DFT results

compound	space group	case	expt.	method	remark	calculated band gap Eg [eV]
Hg2Te3Zn	I-4m2, tetragonal	on the lattice of Cd2ZnTe3	-	LAK	-	0.00
rock-salt lead(II) selenide	Fm-3m, cubic	-	band gap = 0.28 eV (direct)	HSE06@PBE	-	0.62
tin(IV) sulfide (SnS2)	-	2D sheet	-	GLLB-SC	-	2.86
potassium tantalum oxide (KTaO3)	Pm-3m, cubic	-2% biaxial strain in the (001) plane	unstrained KTaO3 (Pm-3m): band gap = 3.5 eV (powder, diffuse reflectance)	HSE06@PBE	-	3.98
cadmium telluride (CdTe)	-	-	band gap = 1.5 eV (zinc blende)	DFT (PBE)	-	0.57
Cs2MnSe2	Ibam, orthorhombic	-	-	r2SCAN+rVV10	-	2.55
trigonal magnesium antimonide	-	-0.5% uniaxial strain along [11-20]	unstrained Mg3Sb2 (hexagonal, P-3m1): band gap = 0.82 eV	WC	doubtful: the gap is so narrow that the bands may be crossed or inverted	0.14
KSbO3	Fd-3m	-	-	HSE06 hybrid DFT	-	3.14
At2CsRb	P4/mmm, tetragonal	-	-	HSE06 hybrid DFT	-	3.52
magnesite (magnesium carbonate)	R-3c, rhombohedral	at 9 GPa	-	HSE06@PBE	-	7.27
AlNbRu2	P4/mmm, tetragonal	+6.75% shear strain between [110] and [001]	-	revPBE	-	0.00
aluminum arsenide (AlAs)	-	-	band gap = 2.2 eV (zinc blende, 300 K)	GW (G0W0@PBE)	-	2.07